Computed values

| crystal | space group | case | lab value | functional | computed band gap [eV] |
|---|---|---|---|---|---|
| Rb2Hg3F9 | P-3m1 | - | - | r²SCAN | 0.00 |
| Rb3ScBr4Cl2 | C2/c | - | - | GGA-PBE | 3.54 |
| zinc-blende BeS | F-43m | - | band gap = 5.5 eV | GW (G0W0@PBEsol) | 4.30 |
| HfSiC2 | P3m1 | +1% strain applied along the [1-100] axis | - | HSE06@PBE | 2.03 |
| Li3AlF6 | R3 | - | - | r²SCAN | 9.54 |
| ScAuAl | P6_3mc | - | - | revPBE | 0.00 |
| ZnTeO3 | P6_3 | - | - | HSE | 4.88 |
| YbCoC2 | Amm2 | - | - | r²SCAN | 0.00 |
| Cs3Ga8Bi | I-4m2 | - | - | r²SCAN | 0.00 |
| HgTe | F-43m | - | band gap = 0.0 eV (zincblende, 298 K, zero-gap, direct) | HSE | 0.00 |
| Tl2CuRhBr6 | R-3 | - | - | HSE | 1.24 |
| Cd4B6O12S | I-43m | - | - | HSE | 5.07 |
| Li4TiO4 | I222 | - | - | r2SCANh | 6.28 |
| L12 ScAl3 | - | (111)-plane biaxial strain: +0.8% | - | GGA-PBE | 0.00 |
| SrAs2O6 | P-31m | - | - | DFT-LDA | 3.41 |
| SiC | P3m1 | - | SiC (α, P63mc): band gap = 2.9 eV (indirect, approximate) | PBE0@PBE | 3.29 |
| LiNi3O4 | Cmmm | - | - | HSE | 1.64 |
| TiRu2Al | Fm-3m | with the lattice vectors of TiNi2Al | - | r²SCAN | 0.00 |
| ordered GaAl0.5In0.5O3 | Cm | - | - | B3LYP | 4.19 |
| CdCl2 | R-3m | - | band gap = 6.4 eV (single crystal, near-normal-incidence reflectance) | HSE | 4.88 |
| Cr2SeCl2 | P-3m1 | - | - | HSE | 0.00 |
| 1T-SnS2 | - | +2% biaxial strain parallel to (0001), zero out-of-plane strain | unstrained SnS2 (hexagonal, P-3m1): band gap = 2.3 eV | optB86b-vdW | 1.09 |
| SbBO3 | Cc | - | - | HSE | 5.28 |
| Bi2O2Se(101) surface | I4/mmm | film thickness 7.4 Å | - | r²SCAN | 2.20 |
| Ta | Im-3m | +1% biaxial strain in the (001) plane | unstrained Ta (Im-3m): band gap = 0 eV (a metal, no gap) | optB88-vdW | 0.00 |
| Li2MgSnTe4 | I-42m | - | - | G0W0 with spin-orbit coupling | 2.10 |
| face-centered cubic Pt | - | - | band gap = 0 eV (a metal, no gap) | revPBE | 0.00 |
| SrMnAsF | P4/nmm | - | - | r²SCAN | 1.09 |
| ZnB2S4 | P21 | - | - | HSE | 3.11 |
| CsAlTe2 | I4/mcm | - | - | r2SCAN+rVV10 | 2.30 |
| Li3Sr2NbN4 | C2/c | - | - | r²SCAN | 3.02 |
| ordered In0.5Ga0.5N | P3m1 | (0001)-plane biaxial strain: -2% | In0.5Ga0.5N (alloy, wurtzite, P63mc): band gap = 1.75 eV (film, 295 K, optical absorption) | TPSS | 0.24 |